{"formula": "monoclinic Zr₄SnSiGe₂", "sg": "Cm", "xc": "PET-OMat-S (machine-learned potential)", "cell volume per atom [Å³/atom]": 19.8}
{"formula": "monoclinic V₂NiP₃", "sg": "C2/m", "xc": "r2SCAN", "cell volume per atom [Å³/atom]": 13.3}
{"formula": "orthorhombic LiZn₄AlSi₆S₆", "sg": "Cmc2₁", "xc": "r2SCAN+rVV10", "cell volume per atom [Å³/atom]": 19.7}
{"formula": "orthorhombic EuMn₂AsN", "sg": "Cmcm", "xc": "r2SCAN", "cell volume per atom [Å³/atom]": 16.3}
{"formula": "cubic Mn₃Pd₂₀P₆", "sg": "Fm3̄m", "xc": "r2SCAN", "cell volume per atom [Å³/atom]": 14.9}
{"formula": "stibioclaudetite (SbAsO₃)", "measured": "volume 16.22 Å³/atom (diffraction)", "xc": "r2SCAN+rVV10", "cell volume per atom [Å³/atom]": 15.9}
{"formula": "Mo3Pd2", "sg": "I4/mmm", "xc": "r2SCAN", "cell volume per atom [Å³/atom]": 15.1}
{"formula": "marcasite-type ruthenium diphosphide", "sg": "Pnnm", "measured": "volume 14.42 Å³/atom (diffraction)", "xc": "optB88-vdW", "cell volume per atom [Å³/atom]": 14.9}
{"formula": "tetragonal Sc₂GeSe", "sg": "I4₁/amd", "xc": "r2SCAN", "cell volume per atom [Å³/atom]": 20.8}
{"formula": "tetragonal K₂Na₄Be₂O₅", "sg": "P4₂/mnm", "xc": "r2SCAN", "cell volume per atom [Å³/atom]": 13.4}
{"formula": "rhombohedral ScAuO₂", "sg": "R3̄m", "case": "+3% (0001) biaxial strain", "xc": "SCAN+rVV10", "cell volume per atom [Å³/atom]": 14.2}
{"formula": "orthorhombic NiPt₂Cu₅", "sg": "Pbam", "xc": "r2SCAN", "cell volume per atom [Å³/atom]": 12.4}
{"formula": "Heusler Co₂FeGe", "xc": "PBEsol", "cell volume per atom [Å³/atom]": 11.3}
{"formula": "tetragonal FeRhIr₂", "sg": "I4/mmm", "xc": "r2SCAN", "cell volume per atom [Å³/atom]": 13.7}
{"formula": "hexagonal In₂Sn", "sg": "P6₃/mmc", "xc": "PBEsol", "cell volume per atom [Å³/atom]": 26.1}
{"formula": "filled skutterudite ThPt₄Ge₁₂", "xc": "r2SCAN", "cell volume per atom [Å³/atom]": 18.9}
{"formula": "trigonal IrAg₂CuAl₄", "sg": "P3m1", "xc": "PBEsol", "cell volume per atom [Å³/atom]": 15.6}
{"formula": "monoclinic BaCaAg₂AsP", "sg": "C2/m", "xc": "PBEsol", "cell volume per atom [Å³/atom]": 23.2}
{"formula": "cubic perovskite thallium manganese chloride", "sg": "Pm3̄m", "xc": "optB86b-vdW", "cell volume per atom [Å³/atom]": 24.4}
{"formula": "tetragonal In₃Bi", "sg": "I4/mmm", "xc": "r2SCAN+rVV10", "cell volume per atom [Å³/atom]": 27.7}
{"formula": "zincblende magnesium selenide", "xc": "r2SCAN+rVV10", "cell volume per atom [Å³/atom]": 26.0}
{"formula": "monoclinic SnTa₂SeS₄", "sg": "P2₁/c", "xc": "r2SCAN+rVV10", "cell volume per atom [Å³/atom]": 21.6}
{"formula": "monoclinic In₂Ga₂GeO₈", "sg": "C2/m", "case": "-1% (001) biaxial strain", "xc": "r2SCAN", "cell volume per atom [Å³/atom]": 12.4}
{"formula": "hexagonal Mg₂IrAl", "sg": "P6₃/mmc", "xc": "r2SCAN", "cell volume per atom [Å³/atom]": 17.4}